DFT results

When CrRuCl6 in C2 is calculated with r2SCAN+U+rVV10, the largest site-resolved magnetic moment is 2.75 μ_B, the μ_0M is 0.00 T and the FM stabilisation energy against the most favourable competing order is -7 meV per magnetic atom.
We ran rev-vdW-DF2 on an atomically thin sheet of W2Mo2S5Se3 in Cm (2L) and found that its cleaving energy is 0.40 J m⁻².
When silver bismuth sulfide in Fd-3m is calculated with mBJ, the calculated E_g^dir − E_g (mBJ) is 0.74 eV.
As measured, SrCl2 (Fm-3m) has a = 6.98 Å (C1 (fluorite or antifluorite type)) and a density of 3.05 g/cm³ (288 to 298 K). When fluorite-type strontium chloride is calculated with DFT (PBEsol), the a-axis length is 6.916 Å, the D_calc is 3.182 g/cc, the avg. NN distance r_NN is 2.995 Å and the mean nearest-neighbour (NN) distance of chlorine for a coordination number of 4 is 2.995 Å.
When Nb5B8Cl2 in P-3m1 is calculated with r2SCAN+rVV10, the maximum directional plasma frequency ω_p,max is 6.21 eV and the plasma frequency anisotropy (ω_p,max − ω_p,min) is 4.68 eV.
We ran PBEsol, quasi-harmonic to first order on EuTiNb2N4 in P-3m1 and found that its α_L (directional mean, 300 K, PBEsol) is 6.4 10⁻⁶/K, its PBEsol mean coefficient of linear thermal expansion (CLTE) between 300 and 1000 K is 7.7 10⁻⁶/K and its GGA-PBEsol mean Grüneisen coefficient at 300 K is 1.72.
We ran r2SCAN+rVV10 on LuAsO4 in I41/a and found that its energy relative to competing phases is -236 meV/atom.
In the lab, CsAgO (KAgO type, I-4) shows a density of 5.1 g/cm³ (directly measured density). We ran r2SCAN meta-GGA on CsAgO in I4/mmm and found that its D_calc is 5.23 g/cc and its atomization energy per atom is 3.00 eV atom⁻¹.
We ran r2SCAN meta-GGA on the (0001) facet of NaLa2H2S2 in R-3m and found that its workfunction is 1.73 eV.
We ran DFT (PBEsol) on Ge2ZrNbO6 in Pmm2 and found that its DOS near E_F (about ±0.2 eV) is 0.223 states/eV per atom.
When Ga3Si2P3 in R3m is calculated with r2SCAN meta-GGA, the D_calc is 3.67 g/cc and the atomization energy per atom is 3.88 eV atom⁻¹.
In experiments on Li2BaSi (Pmmn), the volume is 25.00 Å³/atom (diffraction). We ran r2SCAN meta-GGA on Li2BaSi in Pmmn and found that its volume is 24.8 A^3/atom.
When K3Fe5O10 in Cm is calculated with r2SCAN+U (remark: the magnetic order is undecided), the net magnetization is 0.17 μ_B/atom.
We ran r2SCAN+rVV10 on CuPt-ordered Ga2SbAs in R3m and found that its D_calc is 5.48 g/cc, its energy relative to competing phases is 40 meV/atom, its atomization energy per atom is 3.26 eV atom⁻¹ and its total density of states (TDOS) at E_F is 0.01 per eV per atom.
When bct-boron nitride is calculated with r2SCAN+D4, the net magnetization is 0.00 μ_B/atom.
When the (100) surface of TaOCl2 in C2/m is calculated with r2SCAN+rVV10, the VBM depth below vacuum (semi-local functional) is 5.97 eV and the depth of the conduction band minimum below the vacuum level in semilocal DFT is 4.83 eV.
When KAlSn in P4/nmm is calculated with DFT (PBEsol), the electrical resistivity due to phonon scattering at 300 K along the least resistive direction is 34.68 uOhm cm, the ρ_max/ρ_min over crystal directions is 120.23, the ρ_ph(77 K) from Ziman's resistivity formula is 10.17 uOhm cm, the phonon-limited (1/ρ)(dρ/dT) at T = 300 K is 0.352 % per K, the Drude scattering time τ at 300 K is 11.9 fs and the ħω_p (PBEsol) is 2.82 eV.
We ran SCAN on Ba2NCl in R-3m (remark: doubtful: it includes the strain energy of another functional's geometry) and found that its formation enthalpy is -1.62 eV atom⁻¹.
We ran r2SCAN+rVV10 on Ag2Y2MgTe5 in R3m and found that its formation enthalpy is -1.04 eV atom⁻¹.
We ran DFT (PBEsol) on InBAsSb in R3m and found that its D_calc is 6.458 g/cc, its avg. NN distance r_NN is 2.293 Å, its a-axis length is 3.315 Å, its unit-cell parameter c is 26.13 Å and its mean distance between the boron site and the 4 closest atoms is 2.098 Å.
When NaCrSe2 in R-3m is calculated with HSE06 hybrid DFT, the calculated minimum direct band gap is 2.07 eV.
When Rb2LiVO4 in Cc is calculated with r2SCAN+rVV10, the net magnetization is 0.00 μ_B/atom.
When CuAlTe2 in P3m1 is calculated with SevenNet-0 (machine-learned potential), the Voigt–Reuss–Hill shear modulus is 15.63 GPa, the polycrystalline Young's modulus (Hill) is 42.34 GPa, the stiffness matrix element C11 is 71.58 GPa, the stiffness matrix element C12 is 42.74 GPa, the stiffness matrix element C13 is 32.09 GPa and the stiffness matrix element C33 is 79.26 GPa.
When CaAu in Pm-3m is calculated with DFT (PBEsol), the volume is 22.7 A^3/atom.